Experimental results

Task: give the experimental result for Cr3Os (A15, Pm-3n, Z = 2).
Answer: unit-cell volume 103.8 Å³, or 12.97 Å³ per atom

Task: give the experimental result for CaMnSiHO5 (P212121, 36 atoms per cell, 300 K, diffraction).
Answer: unit-cell volume 367.5 Å³, or 10.21 Å³ per atom

Q: What unit-cell volume has been measured for CeO2 (Fm-3m, 12 atoms per cell, diffraction)?
A: 158.4 Å³, or 13.20 Å³ per atom.

Q: What unit-cell volume has been measured for H12PdC6S3Cl2 (P212121, 96 atoms per cell, 298 K, diffraction)?
A: 1128 Å³, or 11.75 Å³ per atom.

Task: give the experimental result for Y2Si3Rh (P63/mmc, 24 atoms per cell).
Answer: unit-cell volume 443.3 Å³, or 18.47 Å³ per atom

Q: What unit-cell volume has been measured for C5H5Cl (P21, 44 atoms per cell, 150 K, diffraction)?
A: 454.7 Å³, or 10.33 Å³ per atom.

Q: What unit-cell volume has been measured for EuPdTl2 (orthorhombic MgCuAl2 type, Cmcm, Z = 4, Guinier powder X-ray diffraction)?
A: 390.5 Å³, or 24.40 Å³ per atom.

Q: What unit-cell volume has been measured for CdTe (F-43m, 8 atoms per cell, 300 K)?
A: 272.5 Å³, or 34.06 Å³ per atom.

Task: give the experimental result for SrFeH12C6N8O2 (C2/c, Z = 4, 150 K, diffraction).
Answer: unit-cell volume 1329 Å³, or 11.07 Å³ per atom

Q: What unit-cell volume has been measured for CsTaB2O6 (Pmn21, 20 atoms per cell, diffraction)?
A: 288.1 Å³, or 14.41 Å³ per atom.

Task: give the experimental result for Li8N2Se (I41md, 44 atoms per cell, 293 K, powder X-ray diffraction).
Answer: unit-cell volume 498.6 Å³, or 11.33 Å³ per atom

Task: give the experimental result for Pb2ClOF (Cmme, Z = 4, diffraction).
Answer: unit-cell volume 411 Å³, or 20.55 Å³ per atom

Task: give the experimental result for GaN (cubic (c-GaN), F-43m, Z = 4, 300 K).
Answer: unit-cell volume 91.79 Å³, or 11.47 Å³ per atom

Task: give the experimental result for Rh (fcc, Fm-3m, 4 atoms per cell).
Answer: unit-cell volume 54.66 Å³, or 13.66 Å³ per atom

Task: give the experimental result for Nb (body-centred cubic, Im-3m, 2 atoms per cell).
Answer: unit-cell volume 35.87 Å³, or 17.94 Å³ per atom

Task: give the experimental result for Ce5Sn3 (I4/mcm, Z = 4, diffraction).
Answer: unit-cell volume 981.8 Å³, or 30.68 Å³ per atom